Computed values

When AgPS3 in C2/m is calculated with r2SCANh, the calculated smallest direct gap is 2.60 eV, the ρ is 3.50 g cm⁻³ and the energy above the convex hull of competing phases is 4 meV per atom.
We ran r²SCAN on NbAlB₄ in P6/mmm and found that its ρ is 5.10 g cm⁻³, its cohesive energy is 6.21 eV per atom and its N(EF) is 0.12 per eV per atom.
When Na₂UTiO₆ in P2₁/c is calculated with r²SCAN, the ρ is 5.83 g cm⁻³, the energy above the convex hull of competing phases is 25 meV per atom and the cohesive energy is 5.89 eV per atom.
We ran r²SCAN on MnRhAs in P4/nmm and found that its maximum local magnetic moment is 3.80 μ_B, its magnetisation μ0M is 0.90 T, its magnitude of the spin polarization at the Fermi level is 1 % and its energetic preference for ferromagnetism over the lowest-lying alternative ordering is 21.6 meV per magnetic atom. When MnRhAs (P-62m) is measured, the ordered moment is 3.55 μB (for Mn, roughly, at 6 K, by neutron diffraction).
When a sheet of ordered Sn₀.₅Ge₀.₅Se (+2% uniaxial strain along the shortest lattice vector) is calculated with rev-vdW-DF2 (remark: doubtful), the electron affinity χ is 3.86 eV.
We ran r2SCAN+rVV10, from the Fermi surface on LiSrPo₃ in Cmcm and found that its ⟨ħω_p⟩ is 5.86 eV.
We ran r2SCAN+rVV10 on alpha-Sn in Fd-3m (at 1 GPa) and found that its mean atomic volume is 34.2 Å^3/atom. Experimentally, Sn (Fd-3m) at ambient pressure has a volume of 34.19 Å³/atom (diffraction).
We ran r2SCAN+rVV10 on NaScSe₂ in R-3m and found that its minimum optical vibrational frequency is 133 1/cm and its highest phonon frequency at Γ with the non-analytical term correction is 307 1/cm.